First-principles data

glassy zinc tin oxide (Sn/(Zn+Sn) = 0.48) / r2SCAN+rVV10 (remark: a learned potential made the glass) / Cahill minimum lattice thermal conductivity at 300 K: 0.98 W/(m·K) / high-temperature k_min from the Cahill model: 1.1 W/(m·K) / vL: 5.32 km/s / transverse sound velocity vt: 2.68 km/s
W4C2SiGe (P-6m2) / HSE06 hybrid DFT / lowest q = 0 optical phonon frequency ν_opt (minus sign if imaginary): 59.64 cm⁻¹
La3CuSiS7 (P63), Zr on La's site / r2SCAN with HSE06 band edges (remark: further charges may be stable) / number of unpaired electrons (q = +1): 0.00 / number of unpaired electrons (q = 0): 1
YCuOSe (P4/nmm) / DFT (PBEsol) / reciprocal of the direction-averaged inverse hole effective mass: 0.522 mₑ / VRH shear modulus G: 40.90 GPa / aggregate Young's modulus Y (VRH): 106.9 GPa / C11: 190.4 GPa / C12: 56.60 GPa
C24H16Cd2N18 (P-1) / r2SCAN+rVV10 / electron effective mass parallel to the layers: 3.9 mₑ / electron effective mass for density of states calculations: 6.5 mₑ / conduction band effective density of states Nc at 300 K: 4.1e+20 cm⁻³ / energy separation between the two lowest conduction bands: 0.07 eV / hole effective mass: 29 mₑ / in-plane hole effective mass: 32 mₑ
cesium hexafluoroarsenate (R-3), electrons / r2SCAN with spin–orbit coupling / thermoelectric power at 600 K and a carrier density of 1e+18 cm⁻³: -569 μV K⁻¹ / thermoelectric power at 600 K and a carrier density of 1e+19 cm⁻³: -372 μV K⁻¹ / thermoelectric power at 600 K and a carrier density of 1e+20 cm⁻³: -185 μV K⁻¹ / thermoelectric power at 600 K and a carrier density of 1e+21 cm⁻³: -53 μV K⁻¹
erbium scandium sulfide (ErScS3) (Pnma) / r2SCAN meta-GGA (remark: without LO-TO splitting) / top zone-centre optical mode: 362 cm⁻¹
C13H10N2O6S (P-1) / HSE06 hybrid DFT / theoretical direct band gap: 2.83 eV / theoretical Eg^SOC: 2.83 eV
barium magnesium tantalate (P6_3/mmc) / r2SCAN+U, scaled to measurement / Mn²⁺ luminescence energy from r2SCAN+U: 1.69 eV
KAgSnCl6 (P312) / HSE06+BSE / Eb^exc of the direct-exciton ground state: 1.450 eV
intermetallic Y3Ni2Sn4 (C2/m) / r2SCAN meta-GGA / V/N: 22.6 A^3/atom
IrAgPtNiAl4 (Pmmm) / r2SCAN meta-GGA / N(E) within ~0.2 eV of EF: 0.306 states/eV per atom
amorphous Sc0.7Y0.3O1.5 on 4H-SiC / r2SCAN with hybrid band edges (remark: a learned potential made the glass) / valence band offset (VBO, barrier for holes): 2.25 eV
intermetallic SrLaPt2Ga2 (P-3m1) / r2SCAN meta-GGA / magnitude of CQ(La): 42.2 MHz / max. NQR freq. (La): 9.05 MHz / electric field gradient Vzz at Ga: 14.7 ×10²¹ V/m² / quadrupole asymmetry parameter for gallium: 0.00 / magnitude of CQ(Ga): 60.9 MHz / max. NQR freq. (Ga): 30.5 MHz
magnesium palladium oxide (MgPdO3) (R3c), (10-11) surface, O-terminated, with Pd, O and Mg beneath and, on the other side, O-terminated, with Mg, O and Pd beneath / r2SCAN meta-GGA / γ_avg: 2.27 J m-2 / average isotropic surface stress (positive = tensile): 0.2 N/m
Nb3BaO7N (Cm) / r2SCAN meta-GGA / convex hull distance ΔE_hull: 90 meV per atom / atomization energy per atom: 6.58 eV atom⁻¹ / mass density: 5.02 g/cc
intermetallic Ca3Al2 (C2/c) / r2SCAN meta-GGA / resistivity–mean free path product along the worst axis: 30.6 ×10⁻¹⁶ Ω m²
Cs2Ag2USe4 (C2/m) / r2SCAN+rVV10 / electron effective mass for density of states calculations: 7.3 mₑ / conduction band effective density of states Nc at 300 K: 4.9e+20 cm⁻³ / separation between the lowest conduction band and the next one of the same spin: 0.13 eV / hole effective mass: 2.2 mₑ / mh* (DOS): 4.0 mₑ / VB effective density of states at 300 K: 2e+20 cm⁻³
Sc5As4S (Immm) / DFT (PBEsol) / V/N: 19.3 A^3/atom
hafnium germanide (Hf2Ge) (I4/mcm), +4.5% [100] uniaxial strain, lateral dimensions fixed / r2SCAN meta-GGA / electrical resistivity at 300 K: 27.6 uOhm cm; vs observed: unstrained Hf2Ge (I4/mcm): resistivity = 40 μΩ cm (polycrystal, 293 K, four-probe)
chalcopyrite Ga0.5Al0.5N / r2SCAN meta-GGA / magnitude of CQ(Al): 0.758 MHz / max. NQR freq. (Al): 0.227 MHz / electric field gradient Vzz at N: -2.09 ×10²¹ V/m² / quadrupole asymmetry parameter for nitrogen: 0.81 / magnitude of CQ(N): 1.03 MHz / max. NQR freq. (N): 0.982 MHz
ordered RbCaSb0.5P0.5 (P4mm) / HSE06 hybrid DFT / theoretical direct band gap: 2.22 eV / theoretical Eg^SOC: 2.04 eV / theoretical direct gap Eg,dir with spin-orbit coupling included: 2.06 eV
intermetallic La2Mg5Zn12 (R-3m) / r2SCAN meta-GGA / Zn–Zn nearest-neighbor distance: 2.61 Å / dNN(Mg–Zn): 2.69 Å / Mg–Mg nearest-neighbor distance: 2.75 Å / dNN(La–Zn): 3.25 Å
NaCl-type lithium bromide, using the r²SCAN-relaxed structure / PBE0 / theoretical electronic band gap: 6.90 eV; vs observed: band gap = 7.6 eV (rock salt, mostly low-temperature values)